First-principles data

Formula & Space group & System & Functional & Result & experimental value \\
\hline
Ce3WN6 & No. 36 & - & r²SCAN shifted to the HSE06 gap & computed excess of the optical onset over the energy gap 0.09 eV; photon energy hν at the 10 per micron onset of direct absorption 2.68 eV; 589 nm absorption coefficient due to k-conserving transitions 0.00 per μm; ideal solar cell efficiency for a 0.5 μm thick absorber with direct absorption only 11.4 % & - \\
Ca5Ga2Sb6(010) surface & No. 55 & top layer half a layer of Ca, then Ca and Sb & r²SCAN+rVV10 & isotropic surface stress f (tensile positive) 0.4 N/m & - \\
cryolite-type Na3CrF6 & - & - & DFT-HSE06 & ΔEf -3.00 eV atom⁻¹ & - \\
Mn3Ta2O8 & No. 88 & - & r²SCAN+U and HSE06 & centre of the most intense infrared absorption band 524 cm⁻¹; infrared intensity IIR of the strongest IR-active phonon 1484 km/mol; total infrared intensity 14635 km/mol; wavenumber of the highest-lying longitudinal polar phonon 828 cm⁻¹ & - \\
ferberite (FeWO4) & P2/c & - & MS2 & unit-cell parameter a 4.428 Å; cell parameter along the b axis 5.591 Å; c-axis length 4.869 Å; β 88.90 ° & a = 4.742, b = 5.716, c = 4.971 Å (single crystal, 300 K, single-crystal XRD, on the paper's own axes) \\
Mo2RuNi & No. 65 & - & DFT-r2SCAN & atomic volume 13.8 Å^3/atom & - \\
Hf2CoGe2 & No. 12 & - & DFT-r2SCAN & C11 298 GPa; C12 120 GPa; C22 243 GPa; C23 137 GPa & - \\
MgV2O4(101) surface & No. 88 & top layer half a layer of V, then Mg & r²SCAN+U & filled surface-state position with respect to the VB maximum 0.24 eV; offset of the empty surface band minimum below the bulk CBM 0.40 eV; isotropic surface stress f (tensile positive) -0.8 N/m & - \\
YbAu2In4 & No. 11 & - & DFT-r2SCAN & real relative permittivity (n² − k²) at 633 nm -7.6; imaginary dielectric function ε2(633 nm) 30 & - \\
CdS & R3m & - & r²SCAN+rVV10 & formation energy relative to the convex hull 0.0 meV atom⁻¹; atomisation energy per atom 2.99 eV atom⁻¹; density 4.79 g/cm^3 & CdS (P63mc): cohesive energy 538 kJ/mol, or 2.79 eV per atom (heats of formation); CdS (greenockite, P63mc): density 4.8261 g/cm³ (X-ray) \\
La2CoF8 & No. 12 & - & r²SCAN+U & ΔE to next VB (same spin) 0.20 eV; magnitude of the VBM offset between spin channels 0.81 eV & - \\
MgGaAlTeSe3 & No. 1 & - & DFT-HSE06 & high-frequency dielectric constant 5.78; index of refraction 2.40; optical anisotropy Δn 0.058; sub-bandgap reflectance 0.170; electronic polarizability αe 27.5 Å³ per formula unit & - \\
YAgAs2 & No. 129 & - & DFT-r2SCAN & λ at the reflectance dip 400 nm; dip reflectance 37 % & - \\
Mg7Zn2Fe21O39N & No. 1 & - & DFT-HSE06 & computed band gap Eg 2.05 eV & - \\
Hf3Co4Zn & R-3m & - & DFT-r2SCAN & absorptive part of the interband relative permittivity at 0.5 eV 53; absorptive part of the interband relative permittivity at 0.75 eV 26; absorptive part of the interband relative permittivity at 1 eV 14; absorptive part of the interband relative permittivity at 1.25 eV 12; absorptive part of the interband relative permittivity at 1.5 eV 16; absorptive part of the interband relative permittivity at 2 eV 18 & - \\
LaAsS3 & P21/m & - & DFT-r2SCAN & atomic volume 23.0 Å^3/atom & - \\
PtGeBi & P213 & - & DFT-r2SCAN & absorptive part of the interband relative permittivity at 3 eV 15; absorptive part of the interband relative permittivity at 5 eV 6.8 & - \\
LaPtGa2Ge & No. 107 & - & DFT-r2SCAN & worst-axis resistivity scaling figure of merit ρ0 × λ 21.8 ×10⁻¹⁶ Ω m² & - \\
CoNiAs2 & No. 164 & - & DFT-r2SCAN & atomic volume 13.8 Å^3/atom & - \\
Co2GaGe & No. 225 & - & DFT-r2SCAN & lowest zone-center optical phonon frequency (negative if imaginary) 194.4 cm⁻¹ & - \\
C12H14N2O3 & No. 2 & - & r²SCAN+rVV10 & energy spacing of the two uppermost valence bands 0.05 eV & - \\
vacancy-ordered double perovskite Rb2PtCl6 & - & +1% biaxial strain in the (001) plane, other dimensions held & DFT-PBEsol & static εr 6.8 & - \\
CuScSb2S5 & Cmc21 & Mg on Cu's site, in the growth that favours it most & r²SCAN+rVV10 with HSE06 band edges & formation energy (EF = Eg/2) 0.83 eV & - \\
ZrNiRhCu & No. 47 & - & DFT-r2SCAN & intensity reflection coefficient at 450 nm 62 %; intensity reflection coefficient at 550 nm 64 %; intensity reflection coefficient at 633 nm 63 %; intensity reflection coefficient at 650 nm 63 % & - \\
Pm-3m BaSnO3 (100) with a Fd-3m Si (110) overlayer, coincidence cell 2 & - & - & r²SCAN+rVV10 with HSE06 band edges & valence band step from the substrate to the film 2.75 eV; conduction band step from the substrate to the film 1.28 eV & - \\
Ba3LaIrO6 & No. 167 & conduction electrons & HSE06 with spin–orbit coupling & S at carrier concentration 1e+18 cm⁻³ and T = 300 K -551 μV/K; S at carrier concentration 1e+19 cm⁻³ and T = 300 K -354 μV/K; S at carrier concentration 1e+20 cm⁻³ and T = 300 K -166 μV/K; S at carrier concentration 1e+21 cm⁻³ and T = 300 K -41 μV/K & - \\
KBaHgBi & No. 216 & - & r²SCAN+rVV10 & average net Bader charge per K atom 0.72 e; average net Bader charge per Ba atom 1.25 e; average net Bader charge per Hg atom -0.47 e; average net Bader charge per Bi atom -1.51 e & - \\
SrCu6As4 & No. 139 & - & DFT-r2SCAN & mean Sr Bader volume 17.6 Å^3; mean Cu Bader volume 13.6 Å^3; mean As Bader volume 21.1 Å^3 & - \\
BPSe4 & No. 82 & free holes & r²SCAN with spin–orbit coupling & S at carrier concentration 1e+18 cm⁻³ and T = 900 K 640 μV/K; S at carrier concentration 1e+19 cm⁻³ and T = 900 K 444 μV/K; S at carrier concentration 1e+20 cm⁻³ and T = 900 K 267 μV/K; S at carrier concentration 1e+21 cm⁻³ and T = 900 K 148 μV/K & - \\
CsAs2Se3 & No. 62 & - & r²SCAN+rVV10 shifted to the HSE06 gap & computed excess of the optical onset over the energy gap 0.18 eV; photon energy hν at the 10 per micron onset of direct absorption 2.47 eV; 589 nm absorption coefficient due to k-conserving transitions 0.00 per μm; ideal solar cell efficiency for a 0.5 μm thick absorber with direct absorption only 15.8 % & - \\
NaLaCl4 & No. 15 & - & r²SCAN+rVV10 & formation energy relative to the convex hull 26 meV atom⁻¹; atomisation energy per atom 4.37 eV atom⁻¹; density 3.25 g/cm^3 & - \\
VMn3Ir4 & No. 47 & - & DFT-r2SCAN & largest sphere-integrated spin magnetic moment 3.60 Bohr magnetons & - \\